[r2SCAN+U] Cu2InCrO4 [P-3m1]: rms displacement at 298 K (Cu, c) = 0.063 Å, rms displacement at 298 K (Cu, perpendicular to c) = 0.128 Å, rms displacement at 298 K (In, c) = 0.089 Å, rms displacement at 298 K (In, perpendicular to c) = 0.063 Å, rms displacement at 298 K (Cr, c) = 0.065 Å, rms displacement at 298 K (Cr, perpendicular to c) = 0.061 Å
[r²SCAN] CuAlSnS4 [Imma]: electron density of states mass = 1.1 m_e, effective density of conduction states at 300 K = 2.7e+19 per cm³, distance to the next conduction band = 0.00 eV, hole mass = 0.97 m_e, hole density of states mass = 6.0 m_e, effective density of valence states at 300 K = 3.7e+20 per cm³
[r2SCAN+rVV10] Ta4AlC3 (0001) grown on SrO (100) (remark: this method failed a lab check: work of separation): work of separation = 0.973 J/m²
[HSEsol] Fr2AgInCl6 [Fm-3m]: computed least direct gap = 2.35 eV, density = 5.13 g/cm³, energy above competing phases = -12 meV/atom
[r²SCAN] Ti2GaSi [P21/m]: resistivity times mean free path along worst axis = 29.0 ×10⁻¹⁶ Ω m²
[r2SCAN+rVV10] PbO [Pmn21]: bulk modulus = 27 GPa; vs experimental value: PbO (massicot, Pbcm): bulk modulus 22.7 GPa (single crystal, isothermal, single-crystal XRD compression)
[r²SCAN] GdPtGe2 [Immm]: log moment slope with log volume = 0.02, hydrostatic bulk modulus = 120 GPa
[r2SCAN+rVV10] Sr4PdBi2Sb2 [C2/m]: electrons per atom (filled shells, Sb 5s) = 1.8, band centre from the Fermi level (filled shells, Sb 5s) = -8.98 eV, electrons per atom (filled shells, Sb 5p) = 4.6, band centre from the Fermi level (filled shells, Sb 5p) = -1.99 eV
[phonons alone in r2SCAN, at 300 K] BaPd2Ga [Pmmn]: mean free path of electrons at 300 K in r2SCAN, with any correction for spin-orbit coupling = 12.1 nm, phonon-limited resistivity at 300 K = 17.04 μΩ cm
[r²SCAN] SrLa3Al8 [P3m1]: volume = 22.7 Å³/atom
[r2SCAN + spin-orbit coupling] CsCa(N3)3·H2O [P-1], mobile holes (h⁺) (remark: The holes are so heavy that they may hop rather than move in bands, which the calculation assumes): highest power factor over relaxation time (300 K) = 5.1 ×10¹⁰ W/(m K² s)
[r²SCAN] Sr4IrGe [C2/c]: field gradient Vzz (Ge) = 8.06 ×10²¹ V/m², field gradient's asymmetry (Ge) = 0.30, quadrupole coupling size (Ge) = 38.2 MHz, highest NQR line (Ge) = 6.32 MHz
[r2SCAN+rVV10 with HSE06 band edges] Tl2TeO3 [P21/c], Pb on Tl's site, site 4e at 0.0 0.23 0.39, in the growth that favours it most: formation energy with Fermi level at valence band top (charge +1) = -1.35 eV, formation energy with Fermi level at valence band top (charge -1) = 3.98 eV
[PBEsol with spin-orbit coupling in second variation] FePt2 [I4/mmm]: orbital moment of the most magnetic atom in PBEsol = 0.057 μB
[HSE] Na2ZrTeO6 [P21/c]: computed least direct gap = 4.72 eV, density = 5.05 g/cm³, energy above competing phases = -22 meV/atom
[r²SCAN] AuIr5S8 [F-43m] (remark: without LO-TO splitting): top optical phonon = 427 cm-1
[a dielectric-dependent hybrid + spin-orbit coupling] Sr0.5Ca0.5ZrO3/KNbO3 (substrate: Ba0.5Sr0.5TiO3(001)) (remark: this method failed a lab check: barrier for electrons): electron barrier from the first layer into the second = -2.58 eV
[r2SCAN + spin-orbit coupling] NbV2Co9 [P4/mmm]: orbital moments (spins along c, Nb) = -0.005 μB, orbital moments (spins along c, V) = -0.015 μB, orbital moments (spins along a, Nb) = -0.007 μB, orbital moments (spins along a, V) = -0.014 μB
[r²SCAN] NbCoNiAl [F-43m], at a pressure of 3 GPa: lowest optical phonon at the zone centre (negative if imaginary) = 183.0 cm⁻¹
[HSE] Na2CoS2 [Ibam]: computed band gap = 3.20 eV
[r²SCAN] LaMg3Pd2 [P6/mmm]: plasma frequency = 3.76 eV, rms Fermi velocity = 4.34 ×10⁵ m/s, resistivity times mean free path = 17.0 ×10⁻¹⁶ Ω m², lowest plasma frequency = 3.19 eV, highest plasma frequency = 4.69 eV, resistivity times mean free path along best axis = 11.6 ×10⁻¹⁶ Ω m²
[RS-DDH] SrCuSeF [P4/nmm], biaxial ε∥ = -1.5%, (001) plane: computed smallest direct gap = 2.667 eV, median energy of the optical transitions = 7.302 eV; vs experimental value: SrCuSeF (P4/nmm): band gap 2.8 eV (film, UV-vis-NIR optical transmission)
[r²SCAN] UPdGe [Pnma]: mean energy of a set of vacancies = 1.75 eV
[r2SCAN+rVV10] NiAs-type scandium monotelluride: volume = 25.3 Å³/atom
[r²SCAN] Pd3Ga2Al8 [Cmmm]: reflectance (450 nm) = 65 %, reflectance (550 nm) = 64 %, reflectance (633 nm) = 60 %, reflectance (650 nm) = 58 %
[r²SCAN] Y2Rh6Si [Fm-3m]: reflectance (450 nm) = 57 %, reflectance (550 nm) = 62 %, reflectance (633 nm) = 57 %, reflectance (650 nm) = 55 %
[r2SCAN+U] BaFe2Nb2O9 [Fmm2] (remark: has imaginary modes; without LO-TO splitting): top optical phonon = 966 cm-1
[r2SCAN+U] Sr4GaMoO8 [Cmmm] (remark: has imaginary modes; without LO-TO splitting): top optical phonon = 833 cm-1
[r²SCAN] LaYAl [P-6m2]: shear modulus = 29.2 GPa, Young's modulus = 72.5 GPa, Poisson ratio = 0.24, density = 4.91 g/cm³, hydrostatic bulk modulus = 46.2 GPa, universal anisotropy index = 0.17
[r²SCAN] Sr3CuZn3 [C2/m]: plasma frequency = 2.92 eV, rms Fermi velocity = 3.55 ×10⁵ m/s, resistivity times mean free path = 23.4 ×10⁻¹⁶ Ω m², lowest plasma frequency = 2.09 eV, highest plasma frequency = 3.57 eV, resistivity times mean free path along best axis = 17.0 ×10⁻¹⁶ Ω m²
[r²SCAN] Hf2Cr3Mn [C2/m]: states at the Fermi level = 0.68 per eV per atom
[r²SCAN] V2Co21B6 [Fm-3m]: density = 8.37 g/cm³